- Ni₀.₂₅Fe₀.₇₅TiO₃ [R-3], random mixed crystal: HSE06 theoretical bandgap 2.37 eV
- Cr-Mo-Ru compound CrMo₃Ru₂ [R-3m], biaxial ε_∥ = +2.4%, (11-20) plane: PBEsol+DMFT theoretical bandgap 0.00 eV
- beta-Ga2O3 [C2/m], +1.5% biaxial strain in the (010) plane: DD-r2SCANH theoretical bandgap 5.26 eV [experiment: unstrained Ga2O3 (beta, monoclinic, C2/m): band gap = 4.6 eV (powder, 300 K, diffuse reflectance)]
- In₄NP₂As [I-42m]: r2SCAN theoretical bandgap 0.00 eV
- ordered ZnS₀.₆Se₀.₄ [R3m], -2.25% uniaxial strain parallel to [0001]: r2SCANh theoretical bandgap 2.78 eV
- strontium zinc oxide (Sr₄ZnO₅) [I4/mmm]: r2SCAN0+SOC theoretical bandgap 4.69 eV
- La-Y-Co compound LaY₂Co₂ [C2/c]: r2SCAN theoretical bandgap 0.00 eV
- V2GaC [R-3m]: HSE12s theoretical bandgap 0.00 eV
- SrNb2O6 [P21/c]: DD-r2SCANH with spin-orbit coupling theoretical bandgap 5.28 eV [experiment: band gap = 4.18 eV (powder, UV-vis diffuse reflectance absorption edge)]
- Sc-Ag-Ga compound ScAg₂Ga₂ [I4/mmm]: PBEsol theoretical bandgap 0.00 eV
- Li4Sr4Bi3Sb [I4mm]: HSE06 theoretical bandgap 1.19 eV
- 1T-GeTe2 [P-3m1]: HSE12 theoretical bandgap 0.00 eV [experiment: GeTe2 (phase not stated): optical gap = 0.82 eV (film, annealed at 100 °C, partly crystallised, Tauc plot)]